{"formula": "V (bcc, Im-3m, 2 atoms per cell)", "source": "lab-measured", "conventional cell volume [Å³]": 28}
{"formula": "NiO (NaCl type, Fm-3m, 8 atoms per cell, phase in directionally solidified NiO-Gd2O3 eutectic, X-ray diffraction)", "source": "lab-measured", "conventional cell volume [Å³]": 73}
{"formula": "FeSb2 (Pnnm, Z = 2, 300 K, synchrotron powder diffraction)", "source": "lab-measured", "conventional cell volume [Å³]": 122}
{"formula": "Ti2AlC (P63/mmc, 8 atoms per cell, powder XRD)", "source": "lab-measured", "conventional cell volume [Å³]": 111}
{"formula": "KReO4 (scheelite, I41/a, 24 atoms per cell)", "source": "lab-measured", "conventional cell volume [Å³]": 409}
{"formula": "Cr2N (ε, hexagonal, P-31m, Z = 3)", "source": "lab-measured", "conventional cell volume [Å³]": 89}
{"formula": "C7H4F8IN (P-1, Z = 2, 90 K, diffraction)", "source": "lab-measured", "conventional cell volume [Å³]": 532}
{"formula": "Pu2O3 (A-type rare earth oxide, P-3m1, Z = 1)", "source": "lab-measured", "conventional cell volume [Å³]": 76}
{"formula": "C13H12Cl2N2OZn (P-1, Z = 2, 293 K, diffraction)", "source": "lab-measured", "conventional cell volume [Å³]": 735}
{"formula": "KBaPSe4 (Pnma, Z = 4, diffraction)", "source": "lab-measured", "conventional cell volume [Å³]": 867}
{"formula": "NaCa2Al4H8C4ClO20 (P4/nmm, Z = 2, diffraction)", "source": "lab-measured", "conventional cell volume [Å³]": 823}
{"formula": "SbClO2F6 (P2/c, Z = 2, 100 K, diffraction)", "source": "lab-measured", "conventional cell volume [Å³]": 297}
{"formula": "Nd4Se3O4 (Amm2, Z = 2, 293 K, diffraction)", "source": "lab-measured", "conventional cell volume [Å³]": 432}
{"formula": "UGa2 (AlB2 type, P6/mmm, 3 atoms per cell, 298 K, powder prepared from an ingot, X-ray diffraction)", "source": "lab-measured", "conventional cell volume [Å³]": 62}
{"formula": "Ba3SiI2 (Fddd, Z = 16, single crystal, single-crystal X-ray diffraction)", "source": "lab-measured", "conventional cell volume [Å³]": 4180}